DFT results

According to r2SCAN, CaCrMnP₂ (space group No. 119) has a bulk modulus K of 58 GPa.
At the r2SCAN level, BiRe₃O₁₂ (space group No. 161) shows an energy above hull (E_hull) of 0.0 meV/atom, a cohesive energy per atom of 5.33 eV/atom, a ρ_calc of 4.38 g/cc and an energy of formation including the spin-orbit interaction of -1.589 eV/atom.
At the BLYP level, Ni₃Sn (space group No. 139) shows a calculated VBM–CBM gap of 0.0 eV. As measured, Ni3Sn (P63/mmc) has a band gap of 0 eV (a metal, no gap).
According to r2SCAN, MoMn₂B₄ (space group No. 71) has a 11 component of the elastic stiffness tensor in Voigt notation of 580 GPa, a 12 component of the elastic stiffness tensor in Voigt notation of 141 GPa, a 13 component of the elastic stiffness tensor in Voigt notation of 115 GPa, a 22 component of the elastic stiffness tensor in Voigt notation of 460 GPa, a 23 component of the elastic stiffness tensor in Voigt notation of 125 GPa and a 33 component of the elastic stiffness tensor in Voigt notation of 546 GPa.